1. szomolnokite (FeSO<sub>4</sub>·H<sub>2</sub>O): MS2 C<sub>33</sub> 64.7 GPa, C<sub>44</sub> 22.7 GPa, C<sub>66</sub> 29.7 GPa
2. tetragonal lithium lutetium fluoride: r2SCAN+D3 C<sub>33</sub> 187 GPa, C<sub>44</sub> 43.2 GPa, C<sub>66</sub> 21.5 GPa
3. Cs<sub>2</sub>AsF<sub>5</sub> in No. 107: DFT (PBEsol) C<sub>33</sub> 31.10 GPa, C<sub>44</sub> 6.68 GPa, Poisson's ratio (Voigt–Reuss–Hill average) 0.321, longitudinal acoustic velocity (polycrystalline average) 2.529 km s⁻¹, transverse acoustic velocity v<sub>T</sub> in polycrystalline form 1.298 km s⁻¹, Debye characteristic temperature from elastic data 153.8 K
4. TiCu<sub>3</sub>Ga<sub>4</sub> in No. 123: DFT (PBEsol) C<sub>33</sub> 146.3 GPa, C<sub>44</sub> 34.81 GPa, Poisson's ratio (Voigt–Reuss–Hill average) 0.364, longitudinal acoustic velocity (polycrystalline average) 4.717 km s⁻¹, transverse acoustic velocity v<sub>T</sub> in polycrystalline form 2.179 km s⁻¹, Debye characteristic temperature from elastic data 305.3 K
5. rutile tin dioxide: HSE06+D3 C<sub>33</sub> 467 GPa, C<sub>44</sub> 104 GPa, C<sub>66</sub> 218 GPa; vs lab value: C33 449.6 GPa (single crystal), C44 103.7 GPa (single crystal), C66 207.4 GPa (cassiterite (rutile structure), 298 K)
6. Ruddlesden-Popper Ba<sub>2</sub>ZrO<sub>4</sub> in No. 139: HSE06 hybrid DFT C<sub>33</sub> 196.0 GPa, C<sub>44</sub> 47.90 GPa, Poisson's ratio (Voigt–Reuss–Hill average) 0.279, longitudinal acoustic velocity (polycrystalline average) 5.702 km s⁻¹, transverse acoustic velocity v<sub>T</sub> in polycrystalline form 3.159 km s⁻¹, Debye characteristic temperature from elastic data 409.0 K
7. TiMoSi2C4 in P3m1: r2SCAN meta-GGA C<sub>33</sub> 365.8 GPa, C<sub>44</sub> 66.91 GPa, Poisson's ratio (Voigt–Reuss–Hill average) 0.305, longitudinal acoustic velocity (polycrystalline average) 8.640 km s⁻¹, transverse acoustic velocity v<sub>T</sub> in polycrystalline form 4.580 km s⁻¹, Debye characteristic temperature from elastic data 671.5 K
8. scheelite-type barium tungstate in No. 88: B3LYP C<sub>33</sub> 79.3 GPa, C<sub>44</sub> 26.4 GPa, C<sub>66</sub> 30.9 GPa
9. In2Ga3N5 in I-4m2: DFT (PBEsol) C<sub>33</sub> 229.3 GPa, C<sub>44</sub> 105.2 GPa, Poisson's ratio (Voigt–Reuss–Hill average) 0.296, H<sub>V</sub> (empirical estimate) 11.70 GPa, longitudinal acoustic velocity (polycrystalline average) 6.388 km s⁻¹, transverse acoustic velocity v<sub>T</sub> in polycrystalline form 3.440 km s⁻¹
10. WTaPd4 in P4/mmm: SG4 C<sub>33</sub> 313.6 GPa, C<sub>44</sub> 120.9 GPa, Poisson's ratio (Voigt–Reuss–Hill average) 0.328, longitudinal acoustic velocity (polycrystalline average) 4.848 km s⁻¹, transverse acoustic velocity v<sub>T</sub> in polycrystalline form 2.453 km s⁻¹, Debye characteristic temperature from elastic data 331.4 K
11. LiZn<sub>2</sub>ScO<sub>4</sub> in No. 121, with the lattice vectors of LiZn<sub>2</sub>GaO<sub>4</sub>: DFT (PBEsol) C<sub>33</sub> 146.9 GPa, C<sub>44</sub> 49.27 GPa, Poisson's ratio (Voigt–Reuss–Hill average) 0.402, longitudinal acoustic velocity (polycrystalline average) 6.155 km s⁻¹, transverse acoustic velocity v<sub>T</sub> in polycrystalline form 2.496 km s⁻¹, Debye characteristic temperature from elastic data 374.8 K
12. ZrTiSi in P-62m: HSE06 hybrid DFT C<sub>33</sub> 202.3 GPa, C<sub>44</sub> 120.7 GPa, Poisson's ratio (Voigt–Reuss–Hill average) 0.233, longitudinal acoustic velocity (polycrystalline average) 7.250 km s⁻¹, transverse acoustic velocity v<sub>T</sub> in polycrystalline form 4.279 km s⁻¹, Debye characteristic temperature from elastic data 544.6 K